DFT results

monoclinic AlAsGa₂P₂ [Cm, monoclinic] was studied in DFT (PBEsol), where its static dielectric constant κ equals 13.

Within PW91, ScAl3N4 [Pm-3m] (at 12 GPa) is found to have a static dielectric constant κ of 30. When Al0.75Sc0.25N (wurtzite, P63mc) is measured, the static permittivity is 12.5 (film, along c, impedance spectroscopy).

Within DFT-LDA, cubic Cd₃S₄Zn [P4̄3m, cubic] (at 6 GPa) is found to have a static dielectric constant κ of 9.

Within DFT (PBEsol), rhombohedral HgNa₄Sb₂ [R3̄m, rhombohedral] (remark: doubtful) is found to have a static dielectric constant κ of 11.

InAlN2 [I-42d] (+2.4% biaxial strain in the (001) plane) was studied in DFT (PBEsol) (remark: doubtful), where its static dielectric constant κ equals 11.

Within r2SCAN+rVV10, PbFCl-type lead fluoroiodide is found to have a static dielectric constant κ of 42.

Within DFT (PBEsol), monoclinic In₂O₃ (indium oxide) [C2/c, monoclinic] (remark: doubtful) is found to have a static dielectric constant κ of 8.

monoclinic CFN₂Sc [C2/c, monoclinic] was studied in HSE06 hybrid DFT, where its static dielectric constant κ equals 9.

AlGaAs2 [P-4m2] (+0.8% biaxial strain in the (001) plane) was studied in DFT (PBEsol) (remark: doubtful), where its static dielectric constant κ equals 14.

Within DFT (PBEsol), monoclinic BIn₅P₆ [Cm, monoclinic] (remark: doubtful) is found to have a static dielectric constant κ of 15.

Within r2SCAN+rVV10, tetragonal ThNI (thorium nitride iodide) [P4/nmm, tetragonal] is found to have a static dielectric constant κ of 17.

orthorhombic GaN₃Sc₂ [Immm, orthorhombic] was studied in DFT (PBE), where its static dielectric constant κ equals 122.